Reported measurements

## C9H10Br2O (P-1, 44 atoms per cell, 150 K, diffraction)
Experimental results
volume of the unit cell: 495.3 Å³, or 11.26 Å³ per atom

## LiMnAs (tetragonal, P4/nmm, Z = 2, 293 K, powder XRD)
Experimental results
volume of the unit cell: 111.6 Å³, or 18.60 Å³ per atom

## CsAuI4O12 (P-1, 36 atoms per cell, 293 K, diffraction)
Experimental results
volume of the unit cell: 613.3 Å³, or 17.04 Å³ per atom

## Nd5Fe2B6 (R-3m, hexagonal axes, 39 atoms per cell, 100 K)
Experimental results
volume of the unit cell: 619.2 Å³, or 15.88 Å³ per atom

## YRhIn5 (P4/mmm, 7 atoms per cell)
Experimental results
volume of the unit cell: 157.4 Å³, or 22.48 Å³ per atom

## SrN2O6 (Pa-3, 36 atoms per cell, 173 K, diffraction)
Experimental results
volume of the unit cell: 478.6 Å³, or 13.29 Å³ per atom

## B (γ, tP50, P42/nnm, 50 atoms per cell, 298 K)
Experimental results
volume of the unit cell: 389.3 Å³, or 7.79 Å³ per atom

## Ba2La3F(SiO4)3 (apatite, P63/m, Z = 2)
Experimental results
volume of the unit cell: 620.1 Å³, or 14.76 Å³ per atom